{"formula": "LiN2", "sg": "P6_3/mmc, no. 194", "xc": "DFT-r2SCAN", "volume [Å³/atom]": 9.7}
{"formula": "BaMo3Se3", "sg": "P6_3/m, no. 176", "xc": "r2SCAN+rVV10", "net magnetic moment [μB/atom]": 0.00}
{"formula": "cubic TiC", "xc": "DFT (LDA)", "volume [Å³/atom]": 9.7, "measured": "volume 10.13 Å³/atom (diffraction)"}
{"formula": "YPt2B2C", "sg": "I4/mmm", "xc": "DFT-r2SCAN", "calculated band gap [eV]": 0.00, "measured": "band gap 0 eV (LuNi2B2C type, a metal, no gap)"}
{"formula": "KAuF6", "sg": "R-3m, no. 166", "xc": "GW (G0W0 from PBE)", "calculated smallest direct gap [eV]": 5.908}
{"formula": "zinc-blende InP", "sg": "F-43m", "xc": "DFT-r2SCAN", "calculated smallest direct gap [eV]": 1.030, "measured": "band gap 1.42 eV (zincblende)"}
{"formula": "Li(H2S)(SH)", "sg": "C2/m, no. 12", "xc": "rev-vdW-DF2", "volume [Å³/atom]": 16.5}
{"formula": "NaZn(OH)3", "sg": "P4_2bc, no. 106", "xc": "DFT-r2SCAN", "net magnetic moment [μB/atom]": 0.00}
{"formula": "Rb4(TeO3)Te", "sg": "P3m1, no. 156", "xc": "DFT-HSE06", "calculated least direct gap [eV]": 3.54}
{"formula": "orthorhombic Ba2In2O5", "case": "+1% uniaxial strain along [100]", "xc": "PET-OMat-S (machine-learned potential)", "energy relative to the unstrained cell [meV/atom]": 0.429, "uniaxial stress, positive in tension [GPa]": 0.764}
{"formula": "CuAlS2", "sg": "Pmc2_1, no. 26", "xc": "r2SCAN+rVV10", "net magnetic moment [μB/atom]": 0.00}
{"formula": "LiSn2Sb2", "sg": "R-3m, no. 166", "xc": "DFT-PBEsol", "logarithmic mean energy of the phonons that couple [meV]": 6.2, "London penetration depth without defects [nm]": 62, "coherence length without defects [nm]": 289, "spread of the superconducting gap over the Fermi surface [%]": 26, "product of λ and the phonons' mean square energy [meV²]": 76}